Computed values

BiSnMoO6 (P42nm) / HSE06 / largest absolute integrated magnetization in any Mo atomic sphere 0.51 μB
K3Ni2AsO6 (C2/m) / HSE06 / largest absolute integrated magnetization in any Ni atomic sphere 1.71 μB
alpha-Na2IrO3 / HSE06 / largest absolute integrated magnetization in any Ir atomic sphere 0.46 μB / largest absolute integrated magnetization in any O atomic sphere 0.12 μB [measured: ordered moment = 0.22 μB (single crystal, for Ir, single-crystal neutron diffraction)]
CoNb3Te8 (P-6m2) / HSE06 / largest absolute integrated magnetization in any Co atomic sphere 0.76 μB / largest absolute integrated magnetization in any Nb atomic sphere 0.70 μB / largest absolute integrated magnetization in any Te atomic sphere 0.14 μB
rhombohedral PaTaMn2H6 (R-3m) / HSE06 / largest absolute integrated magnetization in any Pa atomic sphere 0.85 μB / largest absolute integrated magnetization in any Mn atomic sphere 0.64 μB / largest absolute integrated magnetization in any Ta atomic sphere 0.11 μB
NiAuGa2Te4 (I-4) / HSE06 / largest absolute integrated magnetization in any Ni atomic sphere 0.90 μB
hexagonal KCoI3 (P63/mmc) / HSE06 / largest absolute integrated magnetization in any Co atomic sphere 2.63 μB
trigonal BaGaIrO6 (P312) / HSE06 / largest absolute integrated magnetization in any Ir atomic sphere 0.71 μB / largest absolute integrated magnetization in any O atomic sphere 0.20 μB
monoclinic CuCd(SeO3)2 (P21/c) / HSE06 / largest absolute integrated magnetization in any Cu atomic sphere 0.75 μB
Mn2Ti3Sb(PO4)6 (R3) / HSE06 / largest absolute integrated magnetization in any Mn atomic sphere 4.41 μB / largest absolute integrated magnetization in any Ti atomic sphere 0.71 μB
monoclinic CsCu2F5 (P21/c) / HSE06 / largest absolute integrated magnetization in any Cu atomic sphere 0.83 μB
Er-123 (Ba2ErCu3O7) / HSE06 (remark: 4f moments left out) / largest absolute integrated magnetization in any Cu atomic sphere 0.65 μB
C16H32CuN14O6 (P-1) / HSE06 / largest absolute integrated magnetization in any Cu atomic sphere 0.70 μB
CaGeIrO5 (C2/c) / HSE06 / largest absolute integrated magnetization in any Ir atomic sphere 0.36 μB
hexagonal Ca6CrN5 (P63/mcm) / HSE06 / largest absolute integrated magnetization in any Cr atomic sphere 0.84 μB
orthorhombic LiNiMnO4 (Imma) / HSE06 / largest absolute integrated magnetization in any Mn atomic sphere 2.65 μB / largest absolute integrated magnetization in any Ni atomic sphere 0.91 μB
triclinic Rb2KCdF6 (P-1) / HSE06 / largest absolute integrated magnetization in any F atomic sphere 0.23 μB / largest absolute integrated magnetization in any Cd atomic sphere 0.23 μB
monoclinic Ce2HfZrN4 (P2/m) / HSE06 / largest absolute integrated magnetization in any Ce atomic sphere 0.89 μB
orthorhombic V2O2BrCl (Pmm2) / HSE06 / largest absolute integrated magnetization in any V atomic sphere 1.52 μB
rhombohedral La2CoPtO6 (R-3) / HSE06 / largest absolute integrated magnetization in any Co atomic sphere 2.58 μB [measured: La2CoPtO6 (monoclinic double perovskite, P21/c): ordered moment = 2.8 μB (for Co, 12 K, neutron powder diffraction)]
rhombohedral Ba4ScIr3O12 (R-3m) / HSE06 / largest absolute integrated magnetization in any Ir atomic sphere 0.63 μB / largest absolute integrated magnetization in any O atomic sphere 0.13 μB
monoclinic Li2PaGeSe4 (P2/m) / HSE06 / largest absolute integrated magnetization in any Pa atomic sphere 0.94 μB
MgInCrO4 (P4122) / HSE06 / largest absolute integrated magnetization in any Cr atomic sphere 2.49 μB
monoclinic Na2TlMnO4 (P2/m) / HSE06 / largest absolute integrated magnetization in any Mn atomic sphere 3.38 μB
AgMnIrCl6 (P-31c) / HSE06 / largest absolute integrated magnetization in any Mn atomic sphere 4.50 μB
triclinic Li4FeW2SbO12 (P1) / HSE06 / largest absolute integrated magnetization in any Fe atomic sphere 4.00 μB
orthorhombic K2AgCl2F2 (Cmce) / HSE06 / largest absolute integrated magnetization in any Ag atomic sphere 0.52 μB / largest absolute integrated magnetization in any F atomic sphere 0.11 μB / largest absolute integrated magnetization in any Cl atomic sphere 0.10 μB
beta-Cr2P2O7 / HSE06 / largest absolute integrated magnetization in any Cr atomic sphere 3.13 μB
orthorhombic Li6NiO4 (Pmmn) / HSE06 / largest absolute integrated magnetization in any Ni atomic sphere 1.64 μB
orthorhombic LiNiPO4 (Pnma) / HSE06 / largest absolute integrated magnetization in any Ni atomic sphere 1.74 μB [measured: ordered moment = 2.2 μB (olivine, for Ni)]
CrVO4-type VPO4 / HSE06 / largest absolute integrated magnetization in any V atomic sphere 1.52 μB [measured: ordered moment = 0.8 μB (for V, at 2 K, by neutron diffraction, on a powder)]
orthorhombic MgScMoO4 (Imma) / HSE06 / largest absolute integrated magnetization in any Mo atomic sphere 1.64 μB